1. AcNi [Cmcm, No. 63], (010)-oriented surface: r²SCAN r2SCAN-calculated energy of nondissociative adsorption of CH₄ -0.08 eV
2. Zn2HfGeO6 [R3], Nb substituting for Ge, 1 in 4: PBEsol (remark: doubtful) maximum local spin moment 0.616 μB
3. La₂PI [P3̄m1, No. 164]: r²SCAN average volume per atom 31.8 A^3/atom
4. BaPt₄B₄ [I4/m, No. 87]: r²SCAN ρ_calc 12.50 g cm⁻³, crystal binding energy relative to isolated atoms 5.96 eV per atom, D(E_F) 0.185 per eV per atom
5. CdTl₆Sb [Fm3̄m, No. 225]: r²SCAN magnetic moment 0.00 μ_B/atom
6. Na₂CaPt [Cmcm, No. 63]: r²SCAN width of the energy window where the principal components of Re ε differ in sign 0.00 eV, C*_ab 8, perceptual lightness L* 78, a* (redness/greenness) 3, b* value 8, minimum plasma energy over polarizations 3.08 eV
7. Fe₉Cr₃O₁₆ [C2/m, No. 12]: r²SCAN+U splitting (bipolar) 0.43 eV
8. CaSiN₂ [I4̄2d, No. 122]: a fit to the RPA's screening (on r²SCAN's bands) screening parameter 1.43 Å⁻¹
9. Lu₂IrSi₃ [P6/mmm, No. 191]: r²SCAN+rVV10 ρ_calc 9.62 g cm⁻³, energy above the lowest-energy combination of other phases 17 meV atom⁻¹, crystal binding energy relative to isolated atoms 6.14 eV per atom, D(E_F) 0.31 per eV per atom
10. VH₂BO₅ [P1̄, No. 2]: r²SCAN average volume per atom 11.6 A^3/atom
11. wurtzite MgSe [P6₃mc, No. 186], P = 1.5 GPa: PBEsol calculated E_gap 2.64 eV [experimental value: MgSe (zinc blende, F-43m) at ambient pressure: band gap = 4.05 eV (300 K)]
12. Al3BN2P2 [P-4m2], +2.4% uniaxial strain along [001], other dimensions held: MACE-MPA-0+D3(BJ) (machine-learned potential) energy difference ΔE with respect to the unstrained lattice 4.639 meV atom⁻¹, uniaxial stress σ (positive in tension) 4.885 GPa
13. fluorite-type CoSi₂ [Fm3̄m, No. 225]: vdW-DF-cx wavenumber of the lowest-lying optical phonon at the Brillouin zone centre (negative if imaginary) 343.0 cm-1
14. La2ScIn [P4/mmm]: r²SCAN ρ_calc 6.16 g cm⁻³, crystal binding energy relative to isolated atoms 3.89 eV per atom, D(E_F) 0.925 per eV per atom
15. Na₂AgSb [Cmcm, No. 63]: r²SCAN+rVV10 average volume per atom 25.7 A^3/atom [experimental value: volume = 26.50 Å³/atom (diffraction)]
16. LaIrP [I4₁md, No. 109]: PET-MAD (∂P/∂T)_V at 300 K (MLIP) 3.71 MPa/K
17. strontiofluorite (SrF₂): HSE06@PBE calculated E_gap 9.10 eV
18. WSiO5 [P321]: r²SCAN+rVV10 E_f -2.58 eV per atom
19. MgAu2Al [Fm-3m]: PBE ρ_calc 10.77 g cm⁻³, energy above the lowest-energy combination of other phases 30 meV atom⁻¹, crystal binding energy relative to isolated atoms 3.24 eV per atom, D(E_F) 0.27 per eV per atom
20. InCu₇O₄ [P2/m, No. 10], neutral O monovacancy (V_O) (3-fold site), 24-atom supercell: LDA calculated widest band gap in the vicinity of the Fermi level 0.296 eV, calculated HOMO-LUMO gap 0.296 eV
21. CsCl-type PdMn, -1.5% biaxial strain parallel to (110): SevenNet-0 (machine-learned potential) energy difference ΔE with respect to the unstrained lattice 4.830 meV atom⁻¹, avg. in-plane stress (+ = tension) -3.462 GPa
22. Ca₂ZrPbO₆ [P4/mmm, No. 123]: LDA wavenumber of the lowest-lying optical phonon at the Brillouin zone centre (negative if imaginary) -244.1 cm-1, average electronic part of the relative permittivity 4.788, directionally averaged long-wavelength refractive index 2.188, birefringence Δn (n_e − n_o) -0.021
23. α-RbYW₂O₈: HSE06 magnetic moment 0.00 μ_B/atom
24. Al, (110)-oriented surface, film thickness 4.3 Å: PBEsol surface energy 1.14 J m⁻² [experimental value: Al (fcc, Fm-3m): mean surface energy = 1.169 J/m² (polycrystal, ultrasonic measurement)]